V2GeC (space group P6_3/mmc) / vdW-DF-cx / modulus of elasticity in shear (isotropic): 109 GPa / aggregate Young's modulus: 275 GPa / isotropic Poisson ratio ν: 0.265 / second-order elastic constant C11: 305 GPa / second-order elastic constant C12: 133 GPa / second-order elastic constant C13: 145 GPa
Fe4O5 (space group Cmcm) / B3LYP (remark: perhaps far from converged in the k-mesh) / modulus of elasticity in shear (isotropic): 72.0 GPa / aggregate Young's modulus: 190 GPa / isotropic Poisson ratio ν: 0.320 / second-order elastic constant C11: 340 GPa / second-order elastic constant C12: 109 GPa / second-order elastic constant C13: 112 GPa
2H-stannic sulfide / PBE+D3 / modulus of elasticity in shear (isotropic): 23.2 GPa / aggregate Young's modulus: 57.1 GPa / isotropic Poisson ratio ν: 0.232 / second-order elastic constant C11: 126 GPa / second-order elastic constant C12: 32.6 GPa / second-order elastic constant C13: 13.5 GPa
LiCaAlF6 (space group P-31c) / HSE06 hybrid DFT / modulus of elasticity in shear (isotropic): 38.0 GPa / aggregate Young's modulus: 96.7 GPa / isotropic Poisson ratio ν: 0.272 / second-order elastic constant C11: 119 GPa / second-order elastic constant C12: 42.5 GPa / second-order elastic constant C13: 50.5 GPa [expt.: Young's modulus 96 GPa (trigonal, 300 K)]
half-Heusler BiPdLa / vdW-DF3-opt2 / modulus of elasticity in shear (isotropic): 33.6 GPa / aggregate Young's modulus: 87.9 GPa / isotropic Poisson ratio ν: 0.307 / second-order elastic constant C11: 132 GPa / second-order elastic constant C12: 47.6 GPa / second-order elastic constant C13: 47.6 GPa [expt.: Young's modulus 83 GPa (half-Heusler, polycrystal, spark plasma sintered, PEM)]
RhSb3 (rhodium triantimonide) (space group Im-3) / r2SCAN meta-GGA / modulus of elasticity in shear (isotropic): 59.8 GPa / aggregate Young's modulus: 149 GPa / isotropic Poisson ratio ν: 0.245 / second-order elastic constant C11: 194 GPa / second-order elastic constant C12: 49.3 GPa / second-order elastic constant C13: 49.3 GPa
cubic sodium monosulfide / revPBE / modulus of elasticity in shear (isotropic): 17.0 GPa / aggregate Young's modulus: 41.8 GPa / isotropic Poisson ratio ν: 0.225 / second-order elastic constant C11: 50.2 GPa / second-order elastic constant C12: 12.9 GPa / second-order elastic constant C13: 12.9 GPa [expt.: C11 81.4 GPa (antifluorite), C12 33.4 GPa (antifluorite)]
diaspore (AlO(OH)) (space group Pnma) / LAK / modulus of elasticity in shear (isotropic): 119 GPa / aggregate Young's modulus: 283 GPa / isotropic Poisson ratio ν: 0.192 / second-order elastic constant C11: 333 GPa / second-order elastic constant C12: 97.9 GPa / second-order elastic constant C13: 70.3 GPa [expt.: shear modulus 117.2 GPa (by Brillouin spectroscopy, on a single crystal)]